Crystal	Space group	System	experiment	Method	Remark	Result
Ga2NiS4	P-3m1	at 300 K	-	r2SCAN+rVV10	-	intragranular κ_lat along the a axis (grain size 100 nm) 13 W/(m K); κL along b in a single 100 nm grain 13 W/(m K); κL along c in a single 100 nm grain 0.82 W/(m K)
TiFeRuSn	F-43m	-	-	HSE06	-	computed minimum direct energy gap 0.34 eV; computed Eg^SOC 0.07 eV
Cu2ZnSiSe3S	Cm	at 300 K	-	r2SCAN	-	a-axis phonon thermal conductivity κph 5.3 W/(m K); κ_lat (b axis) 5.2 W/(m K); κ_lat (c axis) 5.2 W/(m K)
Ag(100) [Fm-3m]/ZrAl3(001) [I4/mmm]	-	-	-	r2SCAN+rVV10	-	W_sep 2.88 J/m²; shortest interfacial contact distance 2.76 angstrom; junction contact potential 0.0805 eV
Wadsley–Roth WNb12O33	-	-	-	r2SCAN	-	electron band mass 0.97 mₑ
GaY4SbTe2	P2/m	-	-	r2SCAN+rVV10	metallic, and in good metals electrons carry most of the heat	Pugh ratio (K/G) 1.73; longitudinal elastic wave velocity (vl) 4.33 km s⁻¹; transverse speed of sound 2.47 km s⁻¹; vm 2.75 km s⁻¹; characteristic Debye temperature Θ 268 K; κ_min 0.55 W/(m K)
BaV2O4(SeO3)2·H2O	P21/c	-	-	r2SCAN	-	volume 13.9 Å³/atom
Ni4TiZr2Sb4	Pm	-	-	r2SCAN	-	distance between the nearest nickel and antimony atoms 2.48 angstrom; distance between the nearest zirconium and nickel atoms 2.71 angstrom; distance between the nearest titanium and antimony atoms 2.74 angstrom
C8H5CuN7O2	P-1	-	-	r2SCAN+rVV10	-	C44 9.2 GPa; C55 10.2 GPa; C66 5.6 GPa; C14 -1.0 GPa; C15 4.8 GPa; C16 3.5 GPa
InGa2AlSbP3	Pm	-	-	TPSS	doubtful: it includes the strain energy of another functional's geometry	enthalpy of formation -0.30 eV/atom
MgPt5Au2	I4/mmm	-	-	r2SCAN	-	rigidity modulus 55.2 GPa; E-modulus 152 GPa; Poisson's ratio 0.38; mass density 18.3 g/cm³; bulk modulus 203 GPa; universal elastic anisotropy index 0.30
PdNi4Se8	C2/m	-	-	r2SCAN	-	mean Bader effective charge QB of Ni 0.50 e; mean Bader effective charge QB of Pd 0.22 e; mean Bader effective charge QB of Se -0.28 e
In8Sn3Bi2	C2/m	-	-	r2SCAN	-	electric field gradient Vzz at Bi 10.9 ×10²¹ V/m²; (Vxx − Vyy)/Vzz at the Bi site 0.65; magnitude of e²qQ/h at the Bi site 111 MHz; highest NQR transition frequency for Bi 17.8 MHz
BaSiTe3	P-1	-	-	r2SCAN+SOC	The undoped crystal's own electrons and holes change the coefficient by 10 μV/K or more up to 10¹⁸ per cm³ at 900 K, and the second set's often at heavier doping and lower temperature too. Those values hang on the gap, and on giving electrons and holes the same relaxation time. r2SCAN usually makes a gap too narrow. HSE06 gives these bands a gap of 1.43 eV	S (undoped, 600 K) 95 μV/K; S (undoped, 900 K) -30 μV/K
1T-CoTe2	-	-	-	r2SCAN+rVV10	-	Drude plasma energy ħΩ_p 4.62 eV; root mean square (RMS) electron velocity on the Fermi surface 6.44 ×10⁵ m/s; λ × ρ0 15.2 ×10⁻¹⁶ Ω m²; lowest plasma frequency ωp 3.40 eV; maximum plasma energy ħω_p 5.13 eV; ρ0λ along the best axis 12.2 ×10⁻¹⁶ Ω m²
Al4P6S18	C2	P-site vacancy (VP), site 4c at 0.19 0.19 0.17, in the growth that favours it most	-	r2SCAN+rVV10 with HSE06 band edges	further charges may be stable	defect formation energy at the valence band maximum (q = +3) 0.81 eV; defect formation energy at the valence band maximum (q = +1) 0.29 eV; defect formation energy at the valence band maximum (q = 0) 1.99 eV; defect formation energy at the valence band maximum (q = -1) 3.75 eV
antiperovskite Fe4N	-	double counting: fixed, bands: r2scan, kelvin: 600	-	r2SCAN+DMFT at 600 K with a fixed double counting	-	relative DMFT spectral weight of the magnetic ions at the poorer gap edge (taken as 0 for no gap or a gap set by a wide band) 0.00 %; DMFT lasting moment m averaged over the Fe sites 1.59 μB
Sn3SSe5	R3	-	Sn3SSe5 (alloy, P-3m1): optical gap = 1.41 eV (300 K, piezoreflectance)	r2SCAN+rVV10	-	computed electronic band gap 1.01 eV
IrBi2SrO6	P21/c	-	-	r2SCAN	-	volume 14.8 Å³/atom
Au3Pt5	R-3m	-	-	EAM (force field)	-	GH 38.82 GPa; Hill Young's modulus EH 110.3 GPa; single-crystal elastic constant C11 285.4 GPa; single-crystal elastic constant C12 203.4 GPa; single-crystal elastic constant C13 201.1 GPa; single-crystal elastic constant C33 307.9 GPa
Cs2W3O12Te	P63	-	-	SCAN	-	enthalpy of formation -2.18 eV/atom
Au2GaAlO4	Pmma	-	-	PBEsol	-	frequency of the lowest Γ-point optical mode (negative values denote imaginary frequencies) 55.98 cm-1
PdRh2Ti	P4/mmm	-	-	r2SCAN	-	ε1 at 633 nm 3.1; imaginary relative permittivity (2nk) at 633 nm 46
TiCu2Rb2S4	P42/mcm	-	-	HSE06	-	computed minimum direct energy gap 3.05 eV